Simulation summary

formula	symmetry	case	experiment	theory	remark	result
monoclinic KSbO<sub>2</sub>	C2/c	-	-	r2SCAN meta-GGA	-	average ε<sub>∞</sub> 3.542; directionally averaged long-wavelength refractive index 1.882
Ca3SrTa2O9	P63/m	-	-	r²SCAN+D3(BJ)	-	average ε<sub>∞</sub> 3.408; directionally averaged long-wavelength refractive index 1.846; refractive index difference n<sub>e</sub> − n<sub>o</sub> -0.122
monoclinic NaO<sub>2</sub>Cl	C2/c	uniaxially strained by +1% along [001]	-	AK13	-	average ε<sub>∞</sub> 2.224; directionally averaged long-wavelength refractive index 1.491
monoclinic Li<sub>4</sub>Sr<sub>3</sub>SnPbN<sub>6</sub>	Cm	in the unit cell of Li<sub>4</sub>Sr<sub>3</sub>SnGeN<sub>6</sub>	-	DFT (PBEsol)	doubtful	average ε<sub>∞</sub> 6.639; directionally averaged long-wavelength refractive index 2.577
orthorhombic Rb<sub>3</sub>AgF<sub>4</sub>	Immm	-	-	r2SCAN meta-GGA	-	average ε<sub>∞</sub> 2.297; directionally averaged long-wavelength refractive index 1.516
monoclinic AgH<sub>3</sub>NBr	P2<sub>1</sub>/m	-	-	DFT (PBEsol)	-	average ε<sub>∞</sub> 3.828; directionally averaged long-wavelength refractive index 1.957
monoclinic InGaSTe	Pm	+2% biaxial strain parallel to (001)	-	DFT (PBEsol)	doubtful	average ε<sub>∞</sub> 13.40; directionally averaged long-wavelength refractive index 3.661
SrCdO2	P3121, trigonal	-	-	r²SCAN+D4	-	average ε<sub>∞</sub> 3.947; directionally averaged long-wavelength refractive index 1.987
orthorhombic Al<sub>4</sub>GeHfO<sub>10</sub>	Amm2	-	-	r²SCAN+D3(BJ)	-	average ε<sub>∞</sub> 3.282; directionally averaged long-wavelength refractive index 1.812
monoclinic Ba<sub>4</sub>Tl<sub>3</sub>InBi<sub>3</sub>As	Cm	-	-	DFT (PBEsol)	doubtful	average ε<sub>∞</sub> 16.39; directionally averaged long-wavelength refractive index 4.048
CuAu-ordered AlGaN<sub>2</sub>	P-4m2	superlattice with a 1 + 1 repeat	Al0.5Ga0.5N (alloy, P63mc): electronic permittivity = 4.4 (film, in the basal plane, infrared ellipsometry)	DFT (PBEsol)	-	average ε<sub>∞</sub> 5.186; directionally averaged long-wavelength refractive index 2.277; refractive index difference n<sub>e</sub> − n<sub>o</sub> -0.006
trigonal BaTiP<sub>2</sub>S<sub>8</sub>	P-3	-	-	DFT (PBEsol)	doubtful	average ε<sub>∞</sub> 11.52; directionally averaged long-wavelength refractive index 3.394
monoclinic YScLu<sub>4</sub>Ta<sub>2</sub>O<sub>14</sub>	C2/m	-	-	r²SCAN+D3(BJ)	-	average ε<sub>∞</sub> 4.452; directionally averaged long-wavelength refractive index 2.110
tetragonal Rb<sub>2</sub>LiTcO<sub>4</sub>	I-4	-	-	r2SCAN meta-GGA	doubtful	average ε<sub>∞</sub> 3.849; directionally averaged long-wavelength refractive index 1.962
orthorhombic YGaAl<sub>3</sub>N<sub>5</sub>	Imm2	-	-	r²SCAN+D3(BJ)	-	average ε<sub>∞</sub> 5.167; directionally averaged long-wavelength refractive index 2.273
monoclinic GaAlS<sub>3</sub>	Cc	-	-	DFT (PBEsol)	-	average ε<sub>∞</sub> 5.675; directionally averaged long-wavelength refractive index 2.382
rhombohedral TlAsF<sub>6</sub>	R-3	+3% biaxial strain parallel to (11-20)	-	r2SCAN meta-GGA	-	average ε<sub>∞</sub> 2.309; directionally averaged long-wavelength refractive index 1.519
Na2ThBr3Cl3	P31m, trigonal	-	-	r²SCAN+D3(BJ)-ATM	-	average ε<sub>∞</sub> 2.819; directionally averaged long-wavelength refractive index 1.679; refractive index difference n<sub>e</sub> − n<sub>o</sub> -0.059
monoclinic Ba<sub>4</sub>Y<sub>3</sub>LuO<sub>10</sub>	Cm	-	-	DFT (PBEsol)	-	average ε<sub>∞</sub> 4.080; directionally averaged long-wavelength refractive index 2.020
Mg3Zn3S2Se2Te2	C2	-	-	DFT (PBEsol)	-	average ε<sub>∞</sub> 6.228; directionally averaged long-wavelength refractive index 2.495
MgCdS2	P-4m2	-	-	DFT (PBEsol)	-	average ε<sub>∞</sub> 5.042; directionally averaged long-wavelength refractive index 2.245; refractive index difference n<sub>e</sub> − n<sub>o</sub> -0.017
NaCl-type CsF	-	-	electronic permittivity = 2.16, refractive index = 1.477 (cubic, single crystal, at 589 nm, 298 K)	DFT (PBEsol)	-	average ε<sub>∞</sub> 2.425; directionally averaged long-wavelength refractive index 1.557; refractive index difference n<sub>e</sub> − n<sub>o</sub> 0.000
cubic SrO	F-43m	in the unit cell of BaO	unstrained SrO (Fm-3m): refractive index = 1.87 (at 589.3 nm, 293 K); unstrained SrO (rock-salt, Fm-3m): electronic permittivity = 3.45	DFT (PBEsol)	-	average ε<sub>∞</sub> 3.378; directionally averaged long-wavelength refractive index 1.838; refractive index difference n<sub>e</sub> − n<sub>o</sub> 0.000
orthorhombic K<sub>2</sub>Tl<sub>2</sub>SeS<sub>3</sub>	Fmm2	-	-	DFT (PBEsol)	-	average ε<sub>∞</sub> 6.594; directionally averaged long-wavelength refractive index 2.568